When In2AgMg (R-3m, No. 166) is calculated with r2SCAN meta-GGA, the (ρλ)_max (worst transport axis) is 15.8 ×10⁻¹⁶ Ω m².
We ran r2SCAN meta-GGA on GaCrMo (I4mm, No. 107) and found that its Mo–Cr nearest-neighbor distance is 2.57 angstrom and its Cr–Ga nearest-neighbor distance is 2.67 angstrom.
When Ga4In3ZnBa2 (P-4m2, No. 115) is calculated with r2SCAN meta-GGA, the heat of formation is -0.45 eV per atom.
When Ta-site Ru (RuTa) (13-fold site) in Ta2Se (P4/nmm, No. 129) (1 in every 16 substituted) is calculated with rVV10, the electronic density of states near the Fermi level (within about 0.4 eV) is 0.577 states/eV per atom.
We ran HSE06 hybrid DFT on LaHS2 (P2_1/m, No. 11) (uniaxially strained by -3% along [100]) (remark: without LO-TO splitting) and found that its highest Γ-point phonon frequency is 2707 cm-1.
We ran r2SCAN meta-GGA on MnAlSi2 (P42/mnm) and found that its atomic volume is 13.9 Å^3/atom.
We ran r2SCAN meta-GGA on SnCr2Ag2S6 (C2/m, No. 12) and found that its Cr-projected spin moment magnitude from a calculation with spin-orbit coupling is 2.72 Bohr magnetons.
We ran r²SCAN+rVV10 on a neutral Ga vacancy in CuGaTeSe (Cc) (Ga-rich) and found that its formation energy without structural relaxation is 2.48 eV.
We ran HSE06 hybrid DFT on sodium hexafluoroferrate (Na3FeF6) (P2_1/c, No. 14) and found that its theoretical band gap is 5.39 eV.
We ran GFN1-xTB (tight binding) on 2H-SiC (P63mc) (-1.5% uniaxial strain along [0001]) and found that its atomic volume is 11.2 Å^3/atom. As measured, unstrained SiC (P63mc) has a volume of 10.34 Å³/atom (diffraction).
We ran r²SCAN+SOC on Ba2Zn2P2O11Te (P2_1/c, No. 14) and found that its r2SCAN-calculated gap including spin-orbit effects is 4.62 eV.
When HfPd12In3 (P4/mmm) is calculated with r2SCAN meta-GGA, the interband ε_2 at 0.5 eV is 63, the interband ε_2 at 0.75 eV is 39, the interband ε_2 at 1 eV is 24, the interband ε_2 at 1.25 eV is 22, the interband ε_2 at 1.5 eV is 28 and the interband ε_2 at 2 eV is 35.
We ran r2SCAN meta-GGA on Ru2DyP2 (I4/mmm, No. 139) and found that its ε′(633 nm) is 4.9 and its imaginary permittivity ε″ at 633 nm is 14.
We ran r2SCAN meta-GGA on Ag2Cr3Hf4Si3O24 (P1) (remark: without LO-TO splitting) and found that its highest Γ-point phonon frequency is 1109 cm-1.
We ran r2SCAN meta-GGA on PtRhNb6 (Pm-3, No. 200) and found that its interband ε_2 at 3 eV is 18 and its interband ε_2 at 5 eV is 12.
We ran HSEsol on SnPd7 (Fm-3m, No. 225) and found that its electronic density of states near the Fermi level (within about 0.2 eV) is 0.721 states/eV per atom.
We ran r2SCAN meta-GGA on K3ErS3O12 (Pc, No. 7) and found that its average QTAIM charge of K is 0.90 e, its average QTAIM charge of Er is 2.33 e, its average QTAIM charge of S is 4.08 e and its average QTAIM charge of O is -1.44 e.
We ran r²SCAN+rVV10 with HSE06 band edges on Immm Sr2PdO3(001) with a P-4m2 CdZnTe2(100) [zincblende (110)] overlayer and found that its barrier height for holes going from CdZnTe2 to Sr2PdO3 is 0.455 eV and its barrier height for electrons going from Sr2PdO3 to CdZnTe2 is -0.0459 eV.
When AlCo2Ge2 (P-3m1, No. 164) ((0001) plane strained biaxially by +1%) is calculated with SCAN, the electronic density of states near the Fermi level (within about 0.2 eV) is 0.360 states/eV per atom.
When CsCl-type scandium antimonide is calculated with HSE06 hybrid DFT, the heat of formation is -0.67 eV per atom. When ScSb (Fm-3m) is measured, the formation enthalpy is -224 kJ/mol (298 K, direct synthesis calorimetry).
When Ga-site Ge (GeGa) (5-fold site) in Ga6La (P4/nbm, No. 125) (1 in every 24 substituted) is calculated with r2SCAN meta-GGA, the lattice parameter a is 6.080 angstrom, the c-axis length is 7.666 angstrom, the average distance from the dopant site to its 5 nearest neighbors is 2.677 angstrom and the per-atom volume change ΔV/V_0 is -0.472 %.
We ran r²SCAN+SOC on CdBaSbI (R-3m, No. 166) and found that its spin-splitting energy ΔE (VB) is 0.00 meV, its k-linear spin-splitting coefficient of the valence band is 0.00 eV Å, its conduction-electron spin splitting is 0.00 meV and its linear spin-splitting coefficient of the conduction band is 0.00 eV Å.
We ran r²SCAN+rVV10 on Bi3AgPt4Ba2 (P-4m2, No. 115) and found that its DOS at the Fermi level (SOC included) is 0.46 per eV per atom.
We ran r2SCAN meta-GGA on Ti5VC5 (C2/m) and found that its interband ε_2 at 3 eV is 15 and its interband ε_2 at 5 eV is 12.
When Rb2LiPbF6 (R-3m) is calculated with r²SCAN shifted to the HSE06 gap, the lowest photon energy with direct absorption coefficient α_dir ≥ 1 μm⁻¹ is 2.78 eV, the theoretical offset of the absorption onset above the band gap is 0.10 eV, the lowest photon energy with direct absorption coefficient α_dir ≥ 10 μm⁻¹ is 6.24 eV, the absorption coefficient at 589 nm from direct transitions is 0.00 per μm and the ideal solar cell efficiency for a 0.5 μm thick absorber with direct absorption only is 3.7 %.
When the (110) facet of barium hexaboride (BaB6) (Pm-3m, No. 221) (12.0-Å-thick slab) is calculated with DFT (PBEsol), the mean nearest-neighbour (NN) spacing is 1.897 angstrom, the slab thickness between the outermost nuclei is 10.63 angstrom and the shortest nearest-neighbor distance is 1.595 angstrom.
We ran r²SCAN+rVV10 on La8Sb4AsTe3 (R-3m) and found that its ⟨ε_2^inter⟩ (800–2500 nm) is 0.92.
We ran HSE06 hybrid DFT on Ga on Si's site in amorphous Si3N4 (remark: this method failed its lab check in oxides; a learned potential made the glass; the carrier often lies away from the defect) and found that its site-to-site spread (1σ) of the (0/-1) transition level above the valence band maximum is 0.20 eV, its site-to-site spread (1σ) of the (-1/-2) transition level above the valence band maximum is 0.35 eV, its site-to-site spread (1σ) of the (-2/-3) transition level above the valence band maximum is 0.55 eV and its site-to-site spread (1σ) of the (-1/-3) transition level above the valence band maximum is 0.38 eV.
When Ga2Au2MgBa (P-3m1, No. 164) is calculated with DFT (PBEsol), the lowest zone-center optical phonon frequency (negative if imaginary) is 55.98 cm-1, the e-ph resistivity at 300 K (I ∥ ab) is 16.75 micro-ohm cm, the λ is 0.561 and the electronic MFP λ_e (T = 300 K) is 6.378 nm.
We ran r²SCAN+rVV10 on potassium tetrabromoaluminate (KAlBr4) (Pnna, No. 52) and found that its K 3p electron count per atom (filled states) is 6.0, its DOS-weighted average of E − E_VBM over occupied K 3p states is -11.83 eV, its Al 3p electron count per atom (filled states) is 1.6, its Br 4p electron count per atom (filled states) is 5.5 and its DOS-weighted average of E − E_VBM over occupied Br 4p states is -1.32 eV.
When BeHgGeS4 (I-4) (on the lattice of BeHgGeSe4) is calculated with SevenNet-0 (machine-learned potential) (remark: without LO-TO splitting), the highest Γ-point phonon frequency is 455 cm-1.
When monolayer PtSe2 supported on Mg(10-10) is calculated with r²SCAN+rVV10, the unrelaxed work of separation W_sep is 0.856 J m⁻², the interface distance d is 2.023 angstrom and the work function Φ of the contact is 3.787 eV.